Calculated properties

compound & symmetry & case & measured & theory & remark & result \\
\hline
tetragonal KN$_3$ & I4/mcm & - & formation enthalpy -1.4 kJ/mol (298 K) & PET-MAD-S 1.6 (machine-learned potential) & - & formation energy -0.25 eV per atom \\
orthorhombic K$_2$AuBi & Cmcm & - & - & r2SCAN+rVV10 & - & unsigned quadrupole coupling constant (QCC) of Bi 379 MHz; highest-frequency Bi NQR line 62.8 MHz \\
monoclinic Ag$_2$Al (010) & Cm & 7.3 Å thick film & - & r2SCAN meta-GGA & doubtful & mean density of states in a window of roughly ±0.2 eV centred on E$_F$ 0.285 states/eV per atom \\
monoclinic Nb$_2$OF$_8$ & P2/c & - & - & r2SCAN+rVV10 & - & C$_{44}$ 4.6 GPa; C$_{55}$ 9.5 GPa; C$_{66}$ 10.4 GPa; C$_{15}$ -8.0 GPa; C$_{25}$ -1.7 GPa; C$_{35}$ -3.3 GPa \\
tetragonal Pd$_4$Cu$_5$Ag & P4/mmm & - & - & r2SCAN meta-GGA & - & bare conduction-electron plasma energy E$_p$ 5.84 eV; minimum Drude plasma frequency over polarization directions 5.72 eV; negative of the ratio of the real to the imaginary part of the permittivity at 633 nm 0.49; solar absorptance at zero transmittance 34 %; light transmittance τ$_v$ of a 10 nm layer 27 %; hyperbolic bandwidth 0.00 eV \\
tetragonal LaFeCoAs$_2$ & I-4m2 & - & - & r2SCAN meta-GGA & - & E$_F$-referenced center of mass of the occupied Co 3d partial DOS -2.35 eV; As 4s orbital occupancy per atom 1.6; E$_F$-referenced center of mass of the occupied As 4s partial DOS -11.92 eV; As 4p orbital occupancy per atom 3.8; E$_F$-referenced center of mass of the occupied As 4p partial DOS -4.10 eV \\
cubic MnNi$_6$Al & Fm-3m & - & MnNi6Al (alloy, Pm-3m): saturation moment per atom 0.4662 μB (vibrating sample magnetometer down to 4.2 K) & r2SCAN meta-GGA & - & maximum magnetic moment on an individual atom 3.48 Bohr magnetons; μ_0M_s 0.82 T; magnitude of the spin polarization at the Fermi level 21.7 %; lowest energy among non-FM spin configurations, referenced to FM 36 meV per magnetic atom \\
trigonal CaGeSeO$_6$ & P-31c & - & - & r2SCAN meta-GGA & - & average vibrational frequency of the calcium atoms 208 cm⁻¹; average vibrational frequency of the germanium atoms 288 cm⁻¹; average vibrational frequency of the selenium atoms 337 cm⁻¹; average vibrational frequency of the oxygen atoms 502 cm⁻¹ \\
rhombohedral BiOF & R-3m & [1-100]–[0001] shear strain: +3% & - & r2SCAN+D3(BJ) & doubtful & hole effective mass (harmonic mean over directions) 1.665 m0 \\
monoclinic HgCd$_2$S$_3$ & Cc & - & - & r2SCAN+rVV10 & - & C$_{11}$ 88.2 GPa; C$_{12}$ 52.1 GPa; C$_{13}$ 47.2 GPa; C$_{22}$ 88.3 GPa; C$_{23}$ 47.3 GPa; C$_{33}$ 94.0 GPa \\
monoclinic MgCrF$_4$ & C2/c & - & - & r2SCAN+U & - & volume 11.8 Å³ per atom \\
triclinic ordered Ga$_{1.75}$Al$_{0.25}$O$_3$ & P-1 & Ga interstitial & - & r2SCAN with HSE06 band edges & further charges may be stable & (3+/+) defect level above the top of the valence band 3.63 eV; (3+/+) defect level below the bottom of the conduction band 0.75 eV \\
PtCu3 & Pm-3m & - & - & r2SCAN, from the Fermi surface & - & average Drude plasma frequency 6.76 eV \\
orthorhombic Na$_2$LaTcN$_4$ & Pmn2$_1$ & - & - & r2SCAN meta-GGA & - & conduction-band effective mass along c 1.9 m0; effective mass of electrons along the crystallographic a axis 2.2 m0; electron effective mass m$_e$* along the b direction 3.2 m0 \\
tetragonal Y$_3$ScZn$_2$ & P4/mmm & - & - & r2SCAN meta-GGA & - & energy width of the spin-wave spectrum 313 meV \\
trigonal K$_2$SnAs$_2$S$_6$ & P-3 & electrons as charge carriers & - & r2SCAN+SOC & - & maximum PF/τ at room temperature 3.3 ×10¹⁰ W/(m K² s); maximum PF/τ at 600 K 9.1 ×10¹⁰ W/(m K² s); maximum PF/τ at 900 K 15 ×10¹⁰ W/(m K² s) \\
rhombohedral Mg$_2$SeI$_2$ & R-3m & freestanding sheet, number of layers: 3 & - & r2SCAN+D3(BJ) & - & CBM depth below vacuum 3.23 eV \\
olivine-type NaEuGeO$_4$ & - & at a temperature of 600 K & - & r2SCAN meta-GGA & - & cutoff frequency for 50% of the phonon heat transport in 100 nm grains 58 cm⁻¹; cutoff frequency for 90% of the phonon heat transport in 100 nm grains 154 cm⁻¹ \\
F-43m InP(110) on F-43m BeTe(110) & - & - & - & r2SCAN+rVV10 with dielectric-dependent hybrid r2SCAN band edges & this method missed its lab check & CBO (InP − BeTe) -1.23 eV \\
Ca3Ag2 & P4/mbm & (100) surface, 12.0 Å film & - & DFT-LDA & doubtful: it includes the strain energy of another functional's geometry & specific surface energy 0.77 J/m² \\
ZrGeO$_4$(103) (I4$_1$/a) covered by YSi$_2$(101) (I4$_1$/amd) & - & - & - & r2SCAN+rVV10 with HSE06 band edges & this method failed a lab check: a barrier's change between two metals on one substrate & Schottky barrier height for electrons 1.74 eV; Schottky barrier height for holes 4.08 eV \\
C12H6Li2O4 & P21/c & - & - & r2SCAN+rVV10 and r2SCAN & - & ν of the strongest IR band 1382 cm⁻¹; maximum IR mode intensity 2522 km/mol; total IR intensity 7604 km/mol; wavenumber of the highest-lying longitudinal polar phonon 3206 cm⁻¹ \\
chalcopyrite ZnSiAs$_2$ & - & p-type transport & - & r2SCAN+SOC & - & Seebeck coefficient (1e+18 cm⁻³ doping, 600 K) 554 μV/K; Seebeck coefficient (1e+19 cm⁻³ doping, 600 K) 361 μV/K; Seebeck coefficient (1e+20 cm⁻³ doping, 600 K) 196 μV/K; Seebeck coefficient (1e+21 cm⁻³ doping, 600 K) 83 μV/K \\
FeB-type YPt & - & - & - & r2SCAN meta-GGA & - & principal EFG component V$_{zz}$ at the Y site 3.70 ×10²¹ V/m²; η$_Q$(Y) 0.97 \\